Calculated properties

crystal; space group; case; theory; remark; surface ionisation energy by HSE06 [eV]; surface electron affinity by HSE06 [eV]; measured
zinc blende ZnSe; -; (110) slab; HSE06, as a correction to r2SCAN+rVV10; -; 6.28; 3.80; surface ionisation energy = 6.82 eV ((110) face), surface electron affinity = 4.12 eV ((110) face, photoemission ionisation energy minus band gap)
SrGe7N10; Pc, #7; (010) slab, atoms: as cut; HSE06, as a correction to r2SCAN+rVV10; -; 4.79; 1.02; -
Ba3V4O13; C2/c, #15; (100) slab; HSE06, as a correction to r2SCAN; -; 6.62; 2.05; -
Sr4BiO7; P21, #4; (001) slab; HSE06, as a correction to r2SCAN+rVV10; about 0.9 eV more on a face of like energy; 4.85; 2.44; -